SevenNet-0 (machine-learned potential) predicts that ordered Cd0.6Hg0.4Se0.2Te0.8 [No. 160] has a bulk modulus B_0 of 35 GPa.
AMSET without the carriers' screening of phonons (r²SCAN's bands fitted to HSE06's, with spin-orbit coupling) gives RaTa8O14 [Pbam] a Fröhlich scattering fraction for holes in the impurity-free crystal at 600 K of 87 %, an AMSET p-type PF_best/PF_worst at 600 K and the optimal doping for the best axis of 2.5, a maximum p-type power factor along the best axis at 600 K from AMSET of 1.9 μW/(cm K²), a hole conductivity σ_p from AMSET (10¹⁹ holes/cm³, 600 K) of 1 S/cm and an AMSET-calculated mobility at 600 K for a hole concentration of 10¹⁹ cm⁻³ of 1 cm2/V·s.
r²SCAN predicts that SrAlO3 [Pm-3m] has a near-Fermi-level density of states (DOS, window half-width ≈ 0.2 eV) of 0.749 states/eV per atom.
In the lab, In0.5Ga0.5N (alloy, wurtzite, P63mc) shows a band gap of 1.75 eV (film, 295 K, optical absorption). GGA-PBEsol gives ordered In0.5Ga0.5N [No. 122] (-0.5% equibiaxial strain in (001)) a calculated minimum vertical band gap of 0.492 eV.
r²SCAN gives Cd2Mg5Te7 [No. 160] a lowest zone-center optical phonon frequency (negative if imaginary) of 17.94 cm-1.
vdW-DF2 gives calcium ferrite-type NaTi2O4 a heat of formation of -3.11 eV/atom.
r²SCAN+U+rVV10 gives Cs3RbV2Br9 [No. 12] an absolute value of the nuclear quadrupole coupling constant of vanadium of 4.46 MHz and a maximum vanadium nuclear quadrupole resonance (NQR) frequency of 0.953 MHz.
r²SCAN+rVV10 with HSE06 band edges gives a film of SiO2 (101) [P4_12_12] on MoSe2 (0001) a VBO (SiO2 relative to MoSe2) of -4.24 eV and a CBO (SiO2 relative to MoSe2) of 1.91 eV.
r²SCAN gives a (100)-oriented surface of ScIr2In [No. 225] a WF of 3.97 eV.
r²SCAN+rVV10 gives ordered BaTe0.5S0.5 [No. 166] a calculated electronic band gap of 1.88 eV.
r²SCAN+rVV10 predicts that LiMgSeI [No. 160] has an electron DOS effective mass of 0.26 m₀, a N_C (300 K) of 3.3e+18 cm⁻³, a splitting between the lowest and second-lowest conduction bands of 2.20 eV, a hole effective mass m_p* of 1.5 m₀, a hole DOS effective mass of 3.8 m₀ and a N_V (300 K) of 1.9e+20 cm⁻³.
r²SCAN with HSE06 band edges gives the Se_P defect in alpha-iron tetraphosphide (atomic position 4e: 0.07, 0.72, 0.86) (remark: further charges may be stable) a number of singly occupied orbitals in the +1 charge state of 0.00 and a number of singly occupied orbitals in the 0 charge state of 1.
r²SCAN+rVV10 with HSE06 band edges predicts that P vacancy in AgScP2Se6 [P-31c] has a 0–0 transition energy for electron capture starting from charge state 0 of 1.21 eV, a structural relaxation energy after a defect of charge 0 captures an electron of 0.34 eV, a mean energy of the phonons coupled to electron capture by a center of charge 0 of 24 meV, a configuration-coordinate crossing-point barrier for electron capture by the 0 charge state of 0.56 eV, a luminescence band maximum for radiative capture of an electron by the defect with charge 0 of 0.87 eV and a spectral width of the emission at T = 300 K (e⁻ capture, initial q = 0) of 0.32 eV.
r²SCAN predicts that Hf3In [No. 139] has a reflectance at a wavelength of 450 nm of 55 %, a reflectance at a wavelength of 550 nm of 54 %, a reflectance at a wavelength of 633 nm of 51 % and a reflectance at a wavelength of 650 nm of 51 %.
Experimentally, Sb2Te2Se (R-3m) has a band gap of 0.34 eV (296 K, optical transmission). r²SCAN+rVV10, corrected for spin-orbit coupling predicts that tetradymite-type Sb2Te2Se has a calculated electronic band gap of 0.08 eV.
r²SCAN with HSE06 band edges predicts that the V_O defect in pyroxene-type BiGaO3 (4c site at fractional coordinates (0, 0.36, 0.25), growth optimized for forming this defect) (remark: further charges may be stable; The perfect crystal gains by a distortion that a defect or a carrier set off in another calculation, so it is probably unstable at 0 K, and these numbers are for the undistorted form) has a formation energy in the +2 charge state with the Fermi level at the valence band maximum of -3.37 eV and a formation energy in the 0 charge state with the Fermi level at the valence band maximum of 2.27 eV.
r²SCAN predicts that MgZnSi2P4 [I-4] (at 600 K) has a phononic part of the thermal conductivity for heat flow along the crystallographic a axis of 8.7 W/(m·K), a lattice thermal conductivity along the b axis of 8.7 W/(m·K) and a κ_lat (c axis) of 8.8 W/(m·K).
r²SCAN gives tribarium tungstate [No. 2] a ratio of bulk modulus to shear modulus of 3.10, a longitudinal speed of sound of 4.27 km s⁻¹, a transverse elastic wave velocity v_t of 2.03 km s⁻¹, a v_m of 2.28 km s⁻¹, a Debye temperature of 262 K and a glass limit of κ_lat of 0.69 W/(m·K).
r²SCAN+U gives Cs2NpV3F12 [No. 12] a 5p-projected electron count per Cs site in the occupied bands of 6.0, a barycentre of the filled part of the Cs 5p band referenced to the Fermi energy of -9.37 eV, a 6d-projected electron count per Np site in the occupied bands of 0.9, a barycentre of the filled part of the Np 6d band referenced to the Fermi energy of -7.12 eV, a 5f-projected electron count per Np site in the occupied bands of 4.2 and a barycentre of the filled part of the Np 5f band referenced to the Fermi energy of -1.04 eV.
rVV10 gives C10H10Cl4N2Pt [No. 12] (remark: doubtful) a directionally averaged hole effective mass (harmonic mean) of 4.553 m₀.
r²SCAN predicts that Ni3VSe3S [R3m] has a volume magnetization μ_0M of 0.22 T and a spin polarization P at the Fermi energy of -65 %.
r²SCAN+rVV10 predicts that the rhombohedral Al2O3 (0001)/1L InSe interface (remark: this method missed its lab check) has a film's out-of-plane static permittivity of 11.3.
r²SCAN gives ZrCrB4 [Pbam] an average QTAIM atomic volume of Zr of 11.7 Å³, an average QTAIM atomic volume of Cr of 8.8 Å³ and an average QTAIM atomic volume of B of 8.4 Å³.
GGA-PBEsol predicts that Hg2Mn3Se4Te [No. 44] has a magnetic moment per atom of 1.47 μB per atom.
TM predicts that HgInAs [No. 12] has a volume of 23.1 A^3/atom.
r²SCAN+rVV10 predicts that the Nb (110)/RbNdSe2 (10-14) interface has a shortest interatomic distance across the interface of 2.64 angstrom and a potential step due to the interface dipole of 2.20 eV.
r²SCAN+rVV10 predicts that a-Hf0.78Y0.22O0.811N0.719 (remark: a learned potential made the glass) has an average BEC of Hf of 4.69 e, an average BEC of N of -3.24 e, an average BEC of O of -2.68 e and an average BEC of Y of 3.88 e.
r²SCAN predicts that the Hf2Si/Ga2AsSb (001) contact has a γ_int of 0.49 J/m2.
r²SCAN gives Y2SeS [R3m] a 4d-projected electron count per Y site in the occupied bands of 2.2, a 4p-projected electron count per Se site in the occupied bands of 4.7, a barycentre of the filled part of the Se 4p band referenced to the Fermi energy of -4.64 eV, a 3p-projected electron count per S site in the occupied bands of 4.5 and a barycentre of the filled part of the S 3p band referenced to the Fermi energy of -5.72 eV.
r²SCAN+rVV10 predicts that InSn5Te6 [No. 12] has an average QTAIM atomic volume of In of 24.2 Å³, an average QTAIM atomic volume of Sn of 25.6 Å³ and an average QTAIM atomic volume of Te of 37.2 Å³.
r²SCAN+rVV10 with HSE06 band edges predicts that a film of cubic CdSe (110) on BaGeF6 (01-12) has a VBO (CdSe relative to BaGeF6) of 4.82 eV and a CBO (CdSe relative to BaGeF6) of -2.35 eV.
r²SCAN gives La3Pd4Ge2Si2 [No. 71] a shear modulus of elasticity of 34.2 GPa, a Young modulus of 92.6 GPa, a Poisson's ratio (μ) of 0.35, a ρ_calc of 7.49 g cm⁻³, a bulk modulus B of 103 GPa and an A^U of 0.13.